## orthorhombic CaHfO3 (space group Pnma)
an estimate of Ce³⁺'s light (r²SCAN+U ΔSCF and a learned potential's force constants, scaled to measurement) results
estimated photon energy of 5d → 4f emission from trivalent cerium: 3.29 eV

## Fe₆Si (space group R3̄m, No. 166), (0001) slab, outermost layer Fe, subsurface Fe, Fe, Fe and Fe
r2SCAN results
work function φ: 3.6 eV

## Sr2Bi2O5 (space group Pnma)
r2SCAN results
C44: 23.6 GPa
C55: 21.2 GPa
C66: 31.6 GPa

## Cs2AgP2O7 (space group Cc)
r2SCAN results
electron mass 12° off the ab-plane normal: 2.3 mₑ
electron effective mass along a direction 12° from [100]: 26 mₑ